Calculated properties

Formula  Symmetry  System  Method  Remark  Result  measured
rhombohedral Sr3Pt8Bi  R3m  -  r2SCAN  -  D(EF) with spin-orbit interaction 0.51 per eV per atom  -
tetragonal Ba2Pd4GaGe3  P-4m2  -  r2SCAN  -  unscreened plasma frequency 4.11 eV; √⟨v_F²⟩ 4.54 ×10⁵ m/s; ρ·λ 14.4 ×10⁻¹⁶ Ω m²; plasma frequency along the direction where it is lowest 2.99 eV; max. plasma freq. 4.56 eV; product of resistivity and electron mean free path along the most favourable axis 11.7 ×10⁻¹⁶ Ω m²  -
tetragonal RaMn2Sb2  I4/mmm  -  r2SCAN+rVV10  -  Mn spin moment magnitude (with SOC) 4.15 μB  -
grossite (CaAl4O7)  -  -  r2SCAN  -  net magnetization 0.00 Bohr magnetons per atom  -
tetragonal TaSi2  I4/mmm  (001) surface  PBEsol  -  surface energy σ 2.14 J/m²  -
trigonal ordered Hf0.5Zr0.5S1.5Te0.5  P3m1  -  PET-OMat-S (machine-learned potential)  doubtful: it includes the strain energy of another functional's geometry  formation enthalpy -1.37 eV per atom  -
La6AuIn  I4/mmm  -  r2SCAN  -  average volume of lanthanum atoms by Bader partitioning 31.8 Å3; average volume of gold atoms by Bader partitioning 34.8 Å3; average volume of indium atoms by Bader partitioning 32.8 Å3  -
orthorhombic AlCrS3  Cmc21  at 600 kelvin  r2SCAN+rVV10  -  a-axis lattice thermal conductivity of a single 100 nm grain 11 W m⁻¹ K⁻¹; lattice contribution to the thermal conductivity along b within one grain of size 100 nm 0.54 W m⁻¹ K⁻¹; intragrain lattice thermal conductivity along c for a grain size of 100 nm 7.0 W m⁻¹ K⁻¹  -
SnTa2O6  C2/m  -  r2SCAN  -  me* (DOS) 2.1 m₀; 300 K effective density of conduction-band states NC 7.5e+19 cm⁻³; energy separation between the two lowest conduction bands 0.24 eV; valence-band hole effective mass 1.9 m₀; mdh* 3.5 m₀; effective density of states in the valence band at 300 K 1.6e+20 cm⁻³  -
tetragonal EuPd2P2  I4/mmm  -  r2SCAN  -  reflectance dip wavelength 700 nm; dip reflectivity R_dip 42 %  -
orthorhombic Ca3As4  Fdd2  at 300 kelvin  r2SCAN+rVV10  -  κ_lat (a axis) 2.3 W m⁻¹ K⁻¹; κL along b 2.0 W m⁻¹ K⁻¹; κph ∥ c 2.0 W m⁻¹ K⁻¹  -
tetragonal SiSe2  I-42d  -  LDA  -  volume per atom 24.3 Å³ per atom  SiSe2 (Ibam): volume 28.25 Å³/atom (diffraction)
orthorhombic Y5In2Ga2  Cmce  -  r2SCAN  -  ratio of absorption cross-section to particle volume for a small sphere suspended in water at wavelengths of 400 to 700 nm 23 μm²/μm³; ratio of absorption cross-section to particle volume for a small sphere suspended in water at wavelengths of 700 to 1350 nm 5.5 μm²/μm³  -
rhombohedral AcCoO3  R-3c  -  r2SCAN  the crystal is unstable  energy required to liberate one O2 molecule 4.87 eV per molecule  -
triclinic C14H10F3NO  P-1  -  r2SCAN+rVV10  -  average volume of carbon atoms by Bader partitioning 9.6 Å3; average volume of hydrogen atoms by Bader partitioning 5.5 Å3; average volume of oxygen atoms by Bader partitioning 18.0 Å3; average volume of nitrogen atoms by Bader partitioning 13.6 Å3; average volume of fluorine atoms by Bader partitioning 14.8 Å3  -
orthorhombic OsSi2  Cmce  -  r2SCAN  -  net magnetization 0.00 Bohr magnetons per atom  -
Ba2GeSb4S10  P42/mbc  S vacancy, site 16i at 0.02 0.32 0.13  r2SCAN+rVV10 with HSE06 band edges  further charges may be stable  full width at half maximum of the emission band at 300 K for electron capture at charge +2 0.45 eV  -
Y3CuSiS7  P63  Si on Cu's site, in the growth that favours it most  r2SCAN with HSE06 band edges  further charges may be stable  midgap formation energy 1.26 eV  -
amorphous Y0.6La0.4O1.5 on GaN  -  -  dielectric-dependent PBE0  a learned potential made the glass  calculated insulator bandgap Eg 5.33 eV  -
monoclinic C10H8N2S2  P21/c  -  r2SCAN+rVV10 shifted to the HSE06 gap  -  photon energy at which the direct absorption coefficient reaches 1 μm⁻¹ 3.84 eV; calculated blueshift of the absorption onset from the bandgap 0.24 eV; photon energy at which the direct absorption coefficient reaches 10 μm⁻¹ 3.86 eV; linear absorption coefficient (direct transitions, 589 nm) 0.00 per μm; limiting efficiency of a 0.5-micrometre-thick solar cell based on the direct absorption spectrum 0.2 %  -
triclinic TlBi2Br7  P-1  -  r2SCAN+rVV10  -  E_above_hull 16 meV atom⁻¹; cohesion energy 2.62 eV per atom; density 5.86 g/cm³; formation energy per atom including spin-orbit coupling -0.751 eV per atom  -
orthorhombic Ca2GaAlO5  Ima2  holes in the valence band  r2SCAN + SOC  -  peak thermoelectric power factor per relaxation time at 300 K 8.2 ×10¹⁰ W/(m K² s); peak thermoelectric power factor per relaxation time at 600 K 16 ×10¹⁰ W/(m K² s); peak thermoelectric power factor per relaxation time at 900 K 24 ×10¹⁰ W/(m K² s)  -
monoclinic SrGdAgS3  C2/m  -  HSE06  -  calculated band gap Eg 1.78 eV  -
monoclinic AgPb3Br6Cl2  C2/m  -  r2SCAN+rVV10  -  Ag spin moment magnitude (with SOC) 0.24 μB; total ms (with SOC) 0.92 μB per formula unit  -